Computed values

formula & space group & case & functional & remark & result & measured \\
\hline
SrPdSi & P213 & electrons & HSE06 with spin–orbit coupling & - & Seebeck coefficient α for a doping density of 1e+18/cm³ at 600 K 17 μV/K; Seebeck coefficient α for a doping density of 1e+19/cm³ at 600 K 17 μV/K; Seebeck coefficient α for a doping density of 1e+20/cm³ at 600 K 17 μV/K; Seebeck coefficient α for a doping density of 1e+21/cm³ at 600 K 16 μV/K & - \\
Cu$_2$HfMnS$_4$ & I$\bar{4}$2m & biaxially strained by +1% in the (010) plane & r²SCAN & - & directionally averaged hole effective mass (harmonic mean) 1.472 m₀; maximum spin magnetic moment on a single atom 4.293 Bohr magnetons; strain energy E$_s$ 1.368 meV/atom; average in-plane stress (tensile positive) 1.088 GPa & - \\
B$_{12}$Cl$_{12}$Cs$_3$I & R$\bar{3}$m & - & r²SCAN & - & E_above_hull 9 meV/atom; cohesive energy per atom 4.46 eV atom⁻¹; density ρ 2.66 g/cm3; DFT+SOC formation energy -1.135 eV atom⁻¹ & - \\
Ag$_2$CdGeTe$_4$ & I$\bar{4}$ & - & r²SCAN & - & electron band mass 0.05 m₀ & - \\
Y3Ni2Ge3 & Cmcm & - & r²SCAN & - & nearest-neighbour Ni–Ge distance 2.40 angstrom; nearest-neighbour Y–Ge distance 2.94 angstrom & - \\
Hg$_2$Mg$_2$Sr & I4/mmm & - & HISS & - & near-Fermi-level density of states (DOS, window half-width ≈ 0.2 eV) 0.481 states/eV per atom & - \\
HfO$_2$ & Pca2$_1$ & Si incorporated on the Hf sublattice complexed with Sc incorporated on the Hf sublattice (Si$_{\mathrm{Hf}}$–Sc$_{\mathrm{Hf}}$) & HSE06 & shallow levels aren't counted & minimum stable charge -3 e & - \\
amorphous Nb$_2$O$_5$-TiO$_2$-WO$_3$-SiO$_2$ (21.2 mol% TiO$_2$, 16.7 mol% WO$_3$ and 10.6 mol% SiO$_2$, balance Nb$_2$O$_5$) & - & - & r2SCAN+rVV10 & a learned potential made the glass; the cells have voids & longitudinal sound speed c$_L$ 4.45 km/s; shear wave velocity 2.46 km/s & - \\
L12 FePd$_3$ & Pm$\bar{3}$m & Ni incorporated on the Fe sublattice (Ni$_{\mathrm{Fe}}$), 25% Ni substitution & PBEsol & - & near-Fermi-level density of states (DOS, window half-width ≈ 0.4 eV) 1.121 states/eV per atom; degree of spin polarisation around E$_F$ -35.93 %; net spin magnetic moment per cell 13.69 Bohr magnetons; maximum spin magnetic moment on a single atom 3.284 Bohr magnetons & - \\
N$_4$Nd$_3$Pu & P2/c & - & r²SCAN & - & DOS at E$_F$ with SOC 0.48 per eV per atom & - \\
La2FeIrPd2Sb4 & P21/m & 2 + 2 superlattice & MACE-MPA-0 (machine-learned potential) & - & atomic volume 22.1 A^3/atom & - \\
Ni$_5$Pr & P6/mmm & biaxially strained by +2.4% in the (0001) plane & PBEsol & - & atomic volume 13.4 A^3/atom & unstrained Ni5Pr (P6/mmm): volume 14.12 Å³/atom (diffraction) \\
AsBiSe$_2$Te & R3m & temperature: 300 K & r2SCAN+rVV10 & - & median group speed of heat-carrying modes in the direction of poorest heat conduction 1.2 km/s; median phonon lifetime (heat-carrying modes, minimum-κ direction) 66 ps & - \\
c-Si & - & interstitial Fe atom complexed with a substitutional Al impurity (Fe$_{\mathrm{i}}$–Al$_{\mathrm{Si}}$) & HSE06 & - & total magnetic moment in charge state +1 4 Bohr magnetons; total magnetic moment in charge state 0 3 Bohr magnetons & - \\
CoFeO$_{12}$V$_4$ & P1 & - & r2SCAN+U & - & average Bader charge of Co 1.52 e; average Bader charge of Fe 1.60 e; average Bader charge of V 2.31 e; average Bader charge of O -1.03 e & - \\
HfP$_4$Sc$_2$Y & P2/m & - & r²SCAN & - & intraband plasma frequency 4.27 eV; r.m.s. Fermi speed 8.18 ×10⁵ m/s; ρλ 22.2 ×10⁻¹⁶ Ω m²; smallest principal plasma frequency 4.25 eV; Drude plasma energy (maximum over directions) 4.30 eV; resistivity scaling figure of merit ρλ for the best axis 22.0 ×10⁻¹⁶ Ω m² & - \\